DFT results

Ag2BeGeSe4 (I-42m)
functional: r²SCAN+rVV10
shear modulus: 20 GPa
Young's modulus: 53 GPa

Sb8Te9 (No. 166)
functional: HSE06
calculated band gap with spin-orbit coupling: 0.00 eV

Ga2Ti2O7 (No. 14)
functional: r2SCAN
vibrational free energy (50 K): 73 meV/atom
vibrational free energy (100 K): 71 meV/atom
vibrational free energy (200 K): 62 meV/atom
vibrational free energy (298 K): 46 meV/atom
vibrational free energy (600 K): -37 meV/atom
vibrational free energy (1000 K): -202 meV/atom

Ca2Ni4Ge3Sb (No. 115)
functional: r2SCAN
shear modulus: 39.3 GPa
Young's modulus: 105 GPa
Poisson ratio: 0.33
density: 6.39 g/cm³
hydrostatic bulk modulus: 102 GPa
universal anisotropy index: 0.22

ZrPd2Pt (No. 63)
functional: r2SCAN
interband ε2 (3 eV): 24
interband ε2 (5 eV): 11

double perovskite Sr2CaMoO6, Sr-site Li
functional: r²SCAN with HSE06 band edges
emission width at 300 K (electron capture at charge 0): 0.74 eV

cubic CaF2(111)/tetragonal MgSiAs2(110) stack
functional: r²SCAN+rVV10
work of separation: 0.56 J/m²
shortest distance across: 1.69 Å
interface dipole: -1.49 eV

Ti2Mo2C3N (No. 65)
functional: PBEsol
density of states within about 0.2 eV of the Fermi level: 0.355 states/eV per atom
shear modulus (Hill average): 189.8 GPa
Young's modulus (Hill average): 470.9 GPa
Poisson's ratio (Hill average): 0.240
longitudinal speed of sound in a polycrystal: 8.878 km/s
transverse speed of sound in a polycrystal: 5.190 km/s

BiMgVO5 (P21/c), N on O's site, site 4e at 0.3 0.57 0.83
functional: HSE06
transition level above valence band (+2/0): 1.26 eV
transition level below conduction band (+2/0): 3.14 eV
transition level above valence band (0/-1): 1.69 eV
transition level below conduction band (0/-1): 2.71 eV

LiHf2Co2CuSn2 (No. 160), (01-18) facet, non-spin-polarized
functional: r2SCAN
remark: may be polar
surface energy: 1.63 J/m²

CaFe2O4-type BaLa2O4, electrons
functional: HSE06 with spin–orbit coupling
Seebeck coefficient at 900 K (doping 1e+18 per cm³): -612 μV/K
Seebeck coefficient at 900 K (doping 1e+19 per cm³): -414 μV/K
Seebeck coefficient at 900 K (doping 1e+20 per cm³): -222 μV/K
Seebeck coefficient at 900 K (doping 1e+21 per cm³): -64 μV/K

Sc5NbCo6 (No. 71)
functional: r2SCAN
mean Bader charge (Sc): 1.44 e
mean Bader charge (Nb): 0.82 e
mean Bader charge (Co): -1.34 e

Ag2Nb4O11 (No. 167)
functional: r2SCAN
field gradient Vzz (Ag): 1.79 ×10²¹ V/m²
field gradient's asymmetry (Ag): 0.00

Gd2Ir3Ge5 (No. 72)
functional: r2SCAN
largest spin moment within a sphere: 7.05 μB
best other order less best altermagnet: -2.2 meV per magnetic atom

lead bismuth oxyiodide (No. 107)
functional: HSE06+D3
calculated least direct gap: 3.05 eV
calculated band gap with spin-orbit coupling: 2.10 eV
density: 9.00 g/cm³
energy above competing phases: 15 meV/atom
experimental value: PbBiO2I (alloy, I4/mmm): band gap = 2.2 eV (absorption edge in diffuse reflectance at ambient pressure)

Sc2Te3 (P21/m)
functional: r²SCAN+rVV10 and r²SCAN
electron Frohlich coupling: 0.731
electron polaron binding: 21 meV
electron polaron mass: 0.78 m_e
hole Frohlich coupling: 0.450
hole polaron binding: 13 meV
hole polaron mass: 0.29 m_e

Cs4GaI5 (No. 79)
functional: PBEsol
shear modulus (Hill average): 4.51 GPa
Young's modulus (Hill average): 11.76 GPa
elastic constant C11: 22.55 GPa
elastic constant C12: 5.53 GPa
elastic constant C13: 3.11 GPa

tetragonal AlInP2(100) [zincblende (110)]/orthorhombic Ca2SnO4(010) stack, lattice match 3
functional: r²SCAN+rVV10
work of separation: 2.22 J/m²
shortest distance across: 1.79 Å
interface dipole: 0.481 eV

TlMn2Br6 (No. 162)
functional: r²SCAN+U+rVV10
electrons per atom (filled shells, Tl 6s): 1.6
band centre from the valence band top (filled shells, Tl 6s): -4.44 eV
electrons per atom (filled shells, Tl 6p): 1.1
electrons per atom (filled shells, Mn 3d): 5.2
band centre from the valence band top (filled shells, Mn 3d): -3.54 eV
electrons per atom (filled shells, Br 4p): 5.5

ordered AlP0.75As0.25 (No. 160)
functional: GFN1-xTB (tight binding)
lowest optical phonon at the zone centre (negative if imaginary): 55.46 cm⁻¹

alpha-dibismuth trimolybdenum dodecaoxide, (001) facet, top layer O, then Bi (out of BiO), O (out of BiO), O, MoO2 and O, from the bulk band edges
functional: r2SCAN
surface electron affinity: 4.21 eV

WCo7 (P-6m2), dilute Ir solute
functional: r2SCAN
remark: it replaces W; with a chemical potential of 0.0 eV for the replaced atom
heat of solution from its element: -1.05 eV

Cd3BeSe4 (No. 215)
functional: r2SCAN
powder d: 16.0 pm/V
largest d with pump and harmonic polarised alike: 21.9 pm/V
refractive index: 2.512
Miller ratio: 0.107 pm/V

PZT 75/25 (No. 1), Zr-site Al, position 1a, x/a = 0.14, y/b = 0.69, z/c = 0.37
functional: r²SCAN with HSE06 band edges
remark: further charges may be stable
transition level above valence band (+3/-1): 0.54 eV
transition level below conduction band (+3/-1): 3.44 eV

CuPtRhS4 (No. 74)
functional: r2SCAN
nearest neighbours (Cu–S): 2.29 Å
nearest neighbours (Rh–S): 2.37 Å
nearest neighbours (Pt–S): 2.39 Å

Li3Ni2SbO6 (No. 12)
functional: r²SCAN+U and HSE06
static permittivity: 14.6

CaNi3P2 (No. 12)
functional: r2SCAN
interband ε2 (3 eV): 8.4
interband ε2 (5 eV): 6.9

C54 RuAl2
functional: r²SCAN shifted to the HSE06 gap
refractive index at long wavelengths: 4.21
electronic permittivity: 17.7
refractive index at 589 nm: 5.72
birefringence at long wavelengths: 0.400
birefringence at 589 nm: 1.306
onset of direct absorption at 1 per μm: 1.74 eV

C7H3AgN2O2S (No. 14)
functional: r²SCAN+rVV10 shifted to the HSE06 gap
refractive index at long wavelengths: 2.01
electronic permittivity: 4.02
refractive index at 589 nm: 2.09
birefringence at long wavelengths: 0.557
birefringence at 589 nm: 0.635
Abbe number: 15

Mg6Pd2Cu (No. 164)
functional: r2SCAN
field gradient Vzz (Pd): -1.53 ×10²¹ V/m²
field gradient's asymmetry (Pd): 0.00
quadrupole coupling size (Pd): 24.4 MHz
highest NQR line (Pd): 7.32 MHz
field gradient Vzz (Cu): 0.84 ×10²¹ V/m²
field gradient's asymmetry (Cu): 0.00

BaAgScTe2Se (No. 63), Se vacancy
functional: HSE06
remark: further charges may be stable; By its imaginary polar vibration the perfect crystal would distort at 0 K, and these numbers are for the undistorted form
transition level above valence band (+2/0): 0.42 eV
transition level below conduction band (+2/0): 0.82 eV

ordered Ba0.125Ca0.875Pb2 (No. 6)
functional: r2SCAN
density of states within about 0.4 eV of the Fermi level: 0.422 states/eV per atom